r2SCAN predicts that W (Pm-3n) (-2% uniaxial strain along [111]) has a computed band gap of 0.0 eV. Measurements on unstrained W (β, Pm-3n) find a band gap of 0 eV (a metal, no gap).
r2SCAN predicts that the indium tantalum nitride InTa2N2 (P3m1, #156) has a computed band gap of 0.0 eV.
HSE06 gives palladium disulfide (C2/c, #15) a computed band gap of 1.1 eV. In the lab, PdS2 (Pbca) shows a band gap of 0.7 eV.
GW (G₀W₀@r2SCAN) predicts that CaH4O2Br2 (C2/m, #12) has a computed band gap of 7.8 eV.
r2SCAN gives Sc2Al3Ge2 (C2/m) a computed band gap of 0.0 eV.
HSE06 predicts that the strontium copper sulfide SrCu2S2 (P-3m1, #164) has a computed band gap of 2.2 eV.
LDA predicts that TiAg3 intermetallic (I4/mmm, #139) has a computed band gap of 0.0 eV.
HSE06 gives CsH2PO3Se (Cm) a computed band gap of 5.1 eV.
HSE06+D3(BJ) gives C16H4Cl4As4 (P-1, #2) (1.5 GPa) a computed band gap of 0.0 eV.
GW (G₀W₀@r2SCAN) predicts that Sr3Ca3As4P2 (P-62m, #189) has a computed band gap of 1.1 eV.
r2SCAN+rVV10 gives K2AgCuCl6 (C2/m) a computed band gap of 0.0 eV.
HSE06 gives chromium monoboride (Cmcm, #63) (sheared by +1.5% between the [001] and [100] axes) a computed band gap of 0.0 eV. Measurements on unstrained CrB (orthorhombic, Bf type, Cmcm) find a band gap of 0 eV (metallic, no gap).
HSE06 gives the yttrium technetium oxide Y2Tc2O7 (Fd-3m, #227) a computed band gap of 2.9 eV.
r2SCAN+rVV10 gives YBr2F (P63/mmc, #194) a computed band gap of 4.2 eV.
HSE06 predicts that RbMnAtO6 (P312, #149) has a computed band gap of 2.6 eV.
HSE06 predicts that the platinum tin oxide PtSnO4 (I41md, #109) has a computed band gap of 2.6 eV.
HSE06 predicts that AgCu2PTe4 (I-42m) has a computed band gap of 0.6 eV.
HSE06 predicts that Pm(CN2)Cl (P21/m) (remark: 4f levels left out) has a computed band gap of 4.5 eV.
DD-PBE0 gives InGa2N3 (Imm2) (+2% biaxial strain in the (100) plane) a computed band gap of 1.2 eV.
r2SCAN+U gives the manganese iridium oxide MnIrO4 (Cmmm, #65) a computed band gap of 0.0 eV.
r2SCAN+rVV10 predicts that the nickel copper phosphide NiCu4P3 (Cc, #9) (non-spin-polarized) has a computed band gap of 0.0 eV.
HSE06 predicts that Sr2(OH)2BrCl (P3m1, #156) has a computed band gap of 5.8 eV.
HSE06 predicts that lutetium pyrosilicate (P-1, #2) has a computed band gap of 6.4 eV. Experiment gives Lu2Si2O7 (C2/m) an optical gap of 7.15 eV (10 K, exciton peak in synchrotron VUV luminescence excitation).
PBEsol gives Mg3Rh2PdIn3 intermetallic (P-62m, #189) a computed band gap of 0.0 eV.